Computed values

- YLu3Sb2Se2 [Cm, No. 8]: optPBE-vdW mean density of states in a window of roughly ±0.2 eV centred on EF 0.404 states/eV per atom
- CuAu-ordered InGaP2 [P-4m2], +2.4% biaxial strain in the (001) plane: PBEsol (remark: without LO-TO splitting) ω_max(Γ) 323 1/cm [lab value: unstrained InGaP2 (alloy, F-43m): highest zone-centre phonon = 372 cm⁻¹ (infrared transmission)]
- Zr4FeZn3 [P4/mmm, No. 123]: r2SCAN number of 4d electrons per zirconium atom in filled states 3.4, mean energy of the filled zirconium 4d states measured from the Fermi level -1.83 eV, number of 3d electrons per iron atom in filled states 6.9, mean energy of the filled iron 3d states measured from the Fermi level -1.80 eV, number of 3d electrons per zinc atom in filled states 9.9, mean energy of the filled zinc 3d states measured from the Fermi level -7.28 eV
- Zr2WPt [P4/mmm]: r2SCAN optical dielectric constant (real part, 633 nm) 4.6, imaginary part of the dielectric function at 633 nm 29